Task: estimate the r2SCAN result for P2O5 (space group P41212).
Answer: V/N 10.0 Å³ per atom
Experimentally, P2O5 (Pnma) has a volume of 11.69 Å³/atom (diffraction).

Q: What does HSE06 give for AlCo (space group Pnma)?
A: The V/N is 11.5 Å³ per atom.

Task: estimate the r2SCAN result for VSi₂ (space group Fddd).
Answer: V/N 12.5 Å³ per atom
In the lab, VSi2 (P6422) shows a volume of 12.82 Å³/atom (diffraction).

Q: What does PET-OMAD-S (machine-learned potential) give for MgScAlS₄ (space group Imma)?
A: The V/N is 19.7 Å³ per atom.

Q: What does WC give for LiAgC₂ (space group P-6m2)?
A: The V/N is 16.0 Å³ per atom.

Task: estimate the LDA result for body-centered cubic V.
Answer: V/N 12.5 Å³ per atom
As measured, V (Im-3m) has a volume of 13.83 Å³/atom (diffraction).

Task: estimate the LDA result for Pt₂Se₃Te (space group P3m1).
Answer: V/N 20.1 Å³ per atom

Task: estimate the r2SCAN+U result for ZnPt₃O₆ (space group Cmmm).
Answer: V/N 11.2 Å³ per atom

Q: What does PBEsol+D3 give for Bi₂Se₃ (space group R-3c)?
A: The V/N is 30.3 Å³ per atom.
In the lab, Bi2Se3 (R-3m) shows a volume of 28.38 Å³/atom (diffraction).

Task: estimate the r2SCAN+rVV10 result for C2H18N18 (space group P-1).
Answer: V/N 8.3 Å³ per atom
Experiment gives C2H18N18 (P-1) a volume of 8.80 Å³/atom (193 K, diffraction).

Task: estimate the PET-MAD-S 1.6 (machine-learned potential) result for Al₅AgSe₈ (space group F-43m).
Answer: V/N 21.9 Å³ per atom

Q: What does LDA give for Hg₃ZnSe₄ (space group I-42m)?
A: The V/N is 26.4 Å³ per atom.

Task: estimate the HSE06 result for La3Au3BiSb3 (space group R3m).
Answer: V/N 28.9 Å³ per atom

Q: What does r2SCAN give for Li₂MgRhO₄ (space group P2/m)?
A: The V/N is 9.1 Å³ per atom.

Q: What does r2SCAN+rVV10 give for BaTeS₃ (space group Pna2₁)?
A: The V/N is 28.5 Å³ per atom.

Q: What does PBEsol give for ZrTa2C (space group Cmmm) (-1% biaxial strain in the (001) plane)?
A: The V/N is 15.6 Å³ per atom.